Simulation summary

With r²SCAN, we obtain for tetragonal As$_{4}$Ga$_{2}$MgSi (I$\bar{4}$2m, tetragonal) an E above hull of 14 meV atom⁻¹, an energy of cohesion of 3.37 eV/atom and a theoretical density of 4.42 g/cm^3. With r2SCAN+rVV10, we obtain for monoclinic C$_{7}$H$_{7}$CuNO$_{6}$ (C2/c, monoclinic) a n(C 2p) per atom summed over filled states of 2.4, a band center ε_2p − E$_{VBM}$ of occupied C states of -5.64 eV, a n(O 2p) per atom summed over filled states of 4.8 and a band center ε_2p − E$_{VBM}$ of occupied O states of -3.98 eV. Calculations on Zr4CN3 (R-3m) (at 3 GPa) with GGA-PBEsol (remark: without LO-TO splitting) yield a highest phonon wavenumber at q = 0 (without LO–TO splitting) of 611 cm-1. With LAK, we obtain for cubic BaBi$_{2}$O$_{4}$ (Fd$\bar{3}$m, cubic) (fixed BaLu$_{2}$O$_{4}$ cell) a calculated direct band gap of 1.703 eV. With r2SCAN and r2SCAN+rVV10, we obtain for triclinic C$_{2}$H$_{10}$N$_{2}$Nd$_{2}$O$_{16}$S$_{4}$ (P$\bar{1}$, triclinic) an electronic dielectric constant of 2.69, an ε$_{ion}$ of 4.34, a RI of 1.64, a birefringence of 0.066, an optical reflectivity at photon energies below E$_{g}$ of 0.059 and an electronic contribution to the polarizability of 31.7 Å³ per formula unit. Calculations on hexagonal BInNb$_{2}$ (P6$_{3}$/mmc, hexagonal) with r²SCAN yield an ε$_{1}$ at 633 nm of 8.2 and an imaginary permittivity ε″ at 633 nm of 17. Calculations on CsAlS2 (C2/c) with GGA-PBEsol yield a volume of 30.0 A^3/atom. With r2SCAN+U, we obtain for triclinic F$_{3}$O$_{3}$V$_{2}$ (P1, triclinic) an E above hull of 16 meV atom⁻¹ and a theoretical density of 3.43 g/cm^3. With r2SCAN+rVV10 with HSE06 band edges, we obtain for Fm-3m Cs2ZrCl6(100) on Pbcn BiVO4(010) a barrier height for holes going from the film to the substrate of 0.839 eV and a barrier height for electrons going from the substrate to the film of 2.21 eV. With r²SCAN, we obtain for Lu2PtSi (Amm2) an electric field gradient V$_{zz}$ at Si of 0.84 ×10²¹ V/m². With r²SCAN, we obtain for tetragonal As$_{2}$MnO$_{2}$Ra$_{2}$Zn$_{2}$ (I4/mmm, tetragonal) a calculated SOC-corrected band gap of 0.00 eV. With HSE, we obtain for monoclinic HgC$_{4}$N$_{2}$H$_{4}$Cl$_{2}$ (C2/m, monoclinic) an electronic dielectric constant of 3.29, a RI of 1.81, a birefringence of 0.146, an optical reflectivity at photon energies below E$_{g}$ of 0.084 and an electronic contribution to the polarizability of 17.3 Å³ per formula unit. With r2SCAN+rVV10, we obtain for orthorhombic C$_{6}$H$_{8}$BKN$_{4}$ (Cmc2$_{1}$, orthorhombic) a shortest C–H bond length of 1.08 Å, a shortest B–H bond length of 1.21 Å, a shortest C–N bond length of 1.34 Å and a shortest K–H bond length of 2.64 Å. With r2SCAN+U, we obtain for rhombohedral Br$_{6}$In$_{2}$NaU (R3, rhombohedral) a U-projected spin moment magnitude from a calculation with spin-orbit coupling of 2.67 μB and a total spin magnetic moment with spin-orbit coupling of 2.90 μB per formula unit. Calculations on monoclinic Bi$_{2}$O$_{5}$Rb$_{4}$ (Cm, monoclinic) with r²SCAN yield a formation energy per atom of -1.44 eV/atom. With r2SCAN+rVV10, we obtain for monoclinic Cl$_{4}$Ta (C2/m, monoclinic) an atomization energy per atom with SOC of 4.23 eV/atom. Calculations on MgO (R-3m) (at 300 K) with r²SCAN yield a phononic part of the thermal conductivity for heat flow along the crystallographic a axis of 23 W/mK, a lattice thermal conductivity along [010] of 23 W/mK and a c-axis lattice thermal conductivity of 15 W/mK. In experiments on MgO (Fm-3m), the thermal conductivity is 40 W/(m K) (ceramic, 293 K, dense) and the thermal conductivity is 53 W/(m K) (300 K, time-domain thermoreflectance). With DFT-LDA, we obtain for orthorhombic Nb$_{5}$P$_{6}$Ta (Amm2, orthorhombic) ((100)-plane biaxial strain: -3%) a volume of 14.8 A^3/atom. With r2SCAN with spin–orbit coupling, we obtain for tetragonal AsBa$_{2}$BiCa$_{2}$O (I4mm, tetragonal) a spin splitting of the valence band of 0.00 meV, a linear-in-k valence-band spin-splitting parameter of 0.14 eV Å, a spin-orbit-induced spin splitting in the conduction band of 0.00 meV and a CB spin-splitting coefficient α of 0.14 eV Å. With HSE, we obtain for scheelite-type LuO$_{4}$P a calculated E$_{gap}$ of 7.83 eV. As measured, LuO4P (I41/amd) has a band gap of 8.27 eV (approximate value). With r²SCAN, we obtain for cubic CoInMnNi (F$\bar{4}$3m, cubic) a mean Mn Bader volume of 11.7 Å3, a mean Co Bader volume of 13.3 Å3, a mean Ni Bader volume of 13.7 Å3 and a mean In Bader volume of 15.6 Å3. Calculations on hexagonal Sc$_{2}$Se (P6$_{3}$/mmc, hexagonal) with GGA-PBEsol yield a bulk resistivity at room temperature of 96.0 μΩ cm. Calculations on Mg2LiNi (P4/mmm) with TPSS yield a calculated E$_{gap}$ of 0.00 eV. Calculations on triclinic Mn$_{8}$O$_{29}$Sr$_{16}$ (P1, triclinic) with a learned potential, on slabs that it relaxed and DFT didn't yield a mean surface energy γ of the equilibrium morphology (slabs relaxed by ML force field, not by DFT) of 1.00 J/m^2, a relative area of the predominant {hkl} family on the equilibrium crystal shape (ECS), from MLIP-optimized slabs without DFT reoptimization of 40 %, a flatness of the equilibrium crystal shape from slabs relaxed with a machine-learning potential rather than DFT of 1.3, an equilibrium crystal shape (ECS) elongation from MLFF-relaxed slabs without DFT relaxation of 1.04 and an ECS sphericity from MLFF-relaxed slabs without DFT relaxation of 0.85.